Calculated properties

Q: What does HSE06 give for C4H10O6Zn (C2/c)?
A: The computed least direct gap is 7.00 eV and the computed band gap with spin-orbit coupling is 7.00 eV.

Task: estimate the HSE06 result for C15H12N6OPbS2 (P-1).
Answer: computed least direct gap 3.24 eV, computed band gap with spin-orbit coupling 3.19 eV and computed least direct gap with spin-orbit coupling 3.22 eV

Task: estimate the r²SCAN+U result for FeTaO4 (I41md).
Answer: computed least direct gap 2.60 eV and computed band gap with spin-orbit coupling 2.52 eV

Task: estimate the r²SCAN+U result for Sr2PuO5 (C2/c).
Answer: computed least direct gap 1.42 eV and computed band gap with spin-orbit coupling 1.31 eV

Q: What does HSE06 give for the strontium uranium plutonium oxide Sr2UPuO6 (P2_1/c)?
A: The computed least direct gap is 2.47 eV.

Q: What does HSE06 give for Rb4As2S5 (Cm)?
A: The computed least direct gap is 3.13 eV and the computed band gap with spin-orbit coupling is 2.99 eV.

Task: estimate the HSE06 result for the barium manganese oxide Ba8Mn8O21 (Pm).
Answer: computed least direct gap 2.68 eV, computed band gap with spin-orbit coupling 2.67 eV, density 5.95 g/cm³ and energy above competing phases 0 meV/atom

Task: estimate the r²SCAN+U result for Bi3MnO7 (Pm).
Answer: computed least direct gap 0.62 eV and computed band gap with spin-orbit coupling 0.61 eV

Task: estimate the HSEsol result for the silver tin fluoride AgSnF6 (P-1).
Answer: computed least direct gap 2.97 eV, density 4.63 g/cm³ and energy above competing phases -52 meV/atom

Task: estimate the HSE06 result for AuHf2(PO4)3 (C2).
Answer: computed least direct gap 4.84 eV and computed band gap with spin-orbit coupling 4.62 eV

Task: estimate the HSE06 result for the strontium manganese oxide SrMnO3 (C2/m).
Answer: computed least direct gap 3.96 eV
In experiments on SrMnO3 (4H hexagonal perovskite, P63/mmc), the band gap is 2.5 eV (film, UV-Vis transmission).

Task: estimate the HSE06 result for Cs3SrAg2(SCN)7 (I-42m).
Answer: computed least direct gap 4.52 eV and computed band gap with spin-orbit coupling 4.51 eV

Task: estimate the HSE06 result for Na3Eu(PO4)2 (C2/m).
Answer: computed least direct gap 2.92 eV

Task: estimate the HSE06 result for C12H9Cl3N2Sn (P-1).
Answer: computed least direct gap 2.54 eV, computed band gap with spin-orbit coupling 2.48 eV and computed least direct gap with spin-orbit coupling 2.54 eV

Task: estimate the HSE06 result for the barium chromium uranium oxide BaCrUO6 (C2).
Answer: computed least direct gap 2.57 eV and computed band gap with spin-orbit coupling 2.38 eV

Q: What does HSE06 give for La5C2Br9 (Pnma)?
A: The computed least direct gap is 2.52 eV and the computed band gap with spin-orbit coupling is 2.48 eV.

Task: estimate the r²SCANh result for ScGeTe3 (R-3).
Answer: computed least direct gap 1.76 eV, computed band gap with spin-orbit coupling 0.99 eV, density 5.12 g/cm³ and energy above competing phases -39 meV/atom

Task: estimate the HSE06 result for the barium zinc fluoride BaZnF4 (Cmc2_1).
Answer: computed least direct gap 7.14 eV and computed band gap with spin-orbit coupling 7.13 eV

Task: estimate the HSE06 result for Sc2(TeO3)3 (Pnma).
Answer: computed least direct gap 4.57 eV, computed band gap with spin-orbit coupling 4.50 eV and computed least direct gap with spin-orbit coupling 4.50 eV

Task: estimate the HSE06 result for the lithium tin selenide Li2SnSe3 (Cc).
Answer: computed least direct gap 2.36 eV and computed band gap with spin-orbit coupling 2.26 eV

Task: estimate the HSE06 result for Be2Si2SbAs3 (Pc).
Answer: computed least direct gap 1.47 eV and computed band gap with spin-orbit coupling 1.09 eV

Task: estimate the r²SCAN result for the strontium silver neptunium sulfide Sr2Ag2NpS5 (C2/m).
Answer: computed least direct gap 1.16 eV and computed band gap with spin-orbit coupling 0.89 eV

Task: estimate the HSE06 result for the yttrium bromide YBr4 (C2/m).
Answer: computed least direct gap 3.37 eV and computed band gap with spin-orbit coupling 3.25 eV

Task: estimate the HSE06 result for beta-quartz-type BeF2.
Answer: computed least direct gap 10.50 eV and computed band gap with spin-orbit coupling 10.43 eV

Task: estimate the HSE06 result for the sodium uranium oxide Na2UO4 (P2/m).
Answer: computed least direct gap 2.60 eV

Q: What does r²SCAN+U give for MnSb3(PO4)6 (P1)?
A: The computed least direct gap is 1.49 eV and the computed band gap with spin-orbit coupling is 1.49 eV.

Task: estimate the HSE06 result for the lithium strontium calcium chloride Li2SrCaCl6 (R3).
Answer: computed least direct gap 6.99 eV and computed band gap with spin-orbit coupling 6.97 eV

Q: What does HSE06 give for CoFeAlO4 (P41)?
A: The computed least direct gap is 2.92 eV.

Q: What does HSE06 give for BaSi2O2N2 (Pbcn)?
A: The computed least direct gap is 4.44 eV and the computed band gap with spin-orbit coupling is 4.44 eV.
As measured, BaSi2O2N2 (phase not stated) has a band gap of 6.6 eV.

Task: estimate the r²SCAN+U result for CuFe2(P2O7)2 (P2_1/c).
Answer: computed least direct gap 2.31 eV

Task: estimate the r²SCAN result for RbGdMo2O8 (P-3m1).
Answer: computed least direct gap 4.49 eV

Q: What does HSE06 give for Na2SO4 (Cmcm)?
A: The computed least direct gap is 7.33 eV and the computed band gap with spin-orbit coupling is 7.10 eV.